Calculated properties

Crystal & Space group & Theory & Remark & Result & observed \\
\hline
Zr$_3$Ni$_4$Bi$_2$Sb$_2$ & #121 & r2SCAN & - & m$_e$* in the ab plane 0.81 m_e; effective electron mass in the c direction 0.75 m_e & - \\
scheelite EuVO$_4$ & - & r2SCAN & without LO-TO splitting & top zone-centre optical mode 837 1/cm & EuVO4 (I41/amd): highest zone-centre phonon 871 cm⁻¹ (Raman) \\